Calculated properties

1. TaMo4 (#87): DFT (r2SCAN) D(E) averaged from about 0.4 eV below to about 0.4 eV above E_F 0.477 states/eV per atom
2. KLaSi (#2): DFT (r2SCAN) mean atomic volume 41.4 A^3/atom
3. Sr3Mg3Sn8 (#71): DFT (r2SCAN) ε″ (interband, 3 eV) 16, ε″ (interband, 5 eV) 4.3
4. Mn3FeRh2As3 (Amm2): DFT (r2SCAN) ω_p 2.33 eV, square root of the mean-square Fermi velocity 2.67 ×10⁵ m/s, electrical resistivity times electron MFP 26.0 ×10⁻¹⁶ Ω m², ħω_p,min 1.94 eV, max. plasma freq. 2.89 eV, product of resistivity and electron mean free path along the most favourable axis 17.9 ×10⁻¹⁶ Ω m²
5. InGaP2(001) [zincblende (100)]/ZnSnP2(100) interface, coincidence cell 2: r2SCAN+rVV10 with HSE06 band edges (remark: not checked against measurements) barrier height for holes going from InGaP2 to ZnSnP2 -0.04 eV, barrier height for electrons going from ZnSnP2 to InGaP2 0.02 eV
6. Ba5As2 (#2), neutral barium vacancy (4-fold site), cell size N_atoms = 28: DFT (PBEsol) D(E) averaged from about 0.4 eV below to about 0.4 eV above E_F 0.965 states/eV per atom
7. GeP2 (germanium diphosphide) (#55): r2SCAN+rVV10 mean vibrational wavenumber of the Ge sublattice 197 1/cm, mean vibrational wavenumber of the P sublattice 287 1/cm
8. Pt5Ni3Si8 (Pm): DFT (r2SCAN) D(E) averaged from about 0.4 eV below to about 0.4 eV above E_F 0.250 states/eV per atom
9. TlMnCl3 (thallium manganese chloride) (#62): r2SCAN+U+rVV10 average Tl Bader charge 0.76 e, average Mn Bader charge 1.45 e, average Cl Bader charge -0.74 e
10. Y12Co6In (#204): DFT (r2SCAN) site-resolved magnetic moment (Y) -0.13 μB, site-resolved magnetic moment (Co) 1.04 μB
11. Cr2MoO8 (#8): r2SCAN+U+rVV10 band gap pressure coefficient -49.3 meV/GPa, computed band gap volume deformation potential 1.89 eV, computed derivative of the smallest direct gap with respect to ln V 1.60 eV, fractional change in magnetic moment per fractional change in volume 0.07, bulk modulus 38.3 GPa
12. FeSbO2Cl (P1): r2SCAN+U+rVV10 mean atomic volume 16.0 A^3/atom
13. Cu2HgSiTe2Se2 (Fmm2): r2SCAN+rVV10 bulk-to-shear modulus ratio 2.65, longitudinal elastic wave velocity (v_l) 3.78 km s⁻¹, shear-wave speed c_s 1.90 km s⁻¹, average elastic wave velocity v_m 2.13 km s⁻¹, T_D 217 K, minimum lattice contribution to the thermal conductivity 0.49 W/(m K)
14. Ca2Pd3Ga4Al (#115): DFT (r2SCAN) Pd 4d orbital occupancy per atom 9.3, E_F-referenced center of mass of the occupied Pd 4d partial DOS -3.48 eV, Ga 4s orbital occupancy per atom 1.2, E_F-referenced center of mass of the occupied Ga 4s partial DOS -6.53 eV, Ga 4p orbital occupancy per atom 2.4, E_F-referenced center of mass of the occupied Ga 4p partial DOS -2.86 eV
15. GaB3N2As2 (#25): HSE06+D3 crystal density 3.912 g/cm3, mean distance to the closest neighbouring atom 1.736 angstrom, a 3.131 angstrom, unit-cell edge length b 6.968 angstrom, c lattice constant 5.447 angstrom, ⟨d⟩ from the Ga site to its 3 NNs 1.969 angstrom
16. interface of In0.8125Al0.1875As0.8125Sb0.1875 with InxAl1−xAs (x = 0.9375), coherently strained to (001)-oriented GaSb: HSE06 + spin-orbit coupling barrier height for electrons going from In0.8125Al0.1875As0.8125Sb0.1875 to In0.9375Al0.0625As -0.189 eV, barrier height for holes going from In0.8125Al0.1875As0.8125Sb0.1875 to In0.9375Al0.0625As 0.096 eV, computed energy gap of In0.8125Al0.1875As0.8125Sb0.1875 0.451 eV, computed energy gap of In0.9375Al0.0625As 0.359 eV
17. MgGeN2 (magnesium germanium nitride) (#122), carbon-for-nitrogen substitution, atomic chemical potentials pinned by the products of host decomposition: r2SCAN with HSE06 band edges defect formation energy of the +3 charge state for E_F at the valence band edge 1.47 eV, defect formation energy of the +2 charge state for E_F at the valence band edge 2.33 eV, defect formation energy of the +1 charge state for E_F at the valence band edge 2.26 eV, defect formation energy of the 0 charge state for E_F at the valence band edge 2.92 eV, defect formation energy of the -1 charge state for E_F at the valence band edge 4.98 eV
18. ScNiCu (#63): DFT (r2SCAN) ω_p (E ∥ a) 4.7 eV, ħω_p,b 3.8 eV, plasma energy along the c axis 4.5 eV
19. CsIF6 (cesium hexafluoroiodate(V)) (#166): HSE06+BSE electron–hole binding energy of the lowest direct excitonic state 2.347 eV, lowest bright exciton energy 2.913 eV, photon energy at which the absorption coefficient reaches 10 μm⁻¹ 2.826 eV, reflectivity R(λ = 589 nm) 6.708 %, optical constant n at 589 nm 1.699
20. GaVMoO7 (#2): r2SCAN+U computed bandgap energy 3.48 eV
21. Nb4ZnGe (#124): DFT (r2SCAN) mean imaginary part of the interband dielectric function from 800 to 2500 nm 41
22. MgCu2SiS4 (Pmn21), +1% biaxial strain in the (001) plane: TM (remark: doubtful: the cell may not be fully relaxed) mean atomic volume 18.5 A^3/atom; vs lab value: unstrained MgCu2SiS4 (Pmn21): volume = 18.83 Å³/atom (293 K, diffraction)
23. Sc6Pd5Ag (#71): DFT (r2SCAN) CIELAB lightness L* 70, redness (a*) 12, CIE 1976 b* coordinate 26, C* (CIELAB color) 29
24. Ba2MgAg4Ga3 (#115): DFT (r2SCAN) ε″ (interband, 0.5 eV) 84, ε″ (interband, 0.75 eV) 45, ε″ (interband, 1 eV) 36, ε″ (interband, 1.25 eV) 24, ε″ (interband, 1.5 eV) 21, ε″ (interband, 2 eV) 13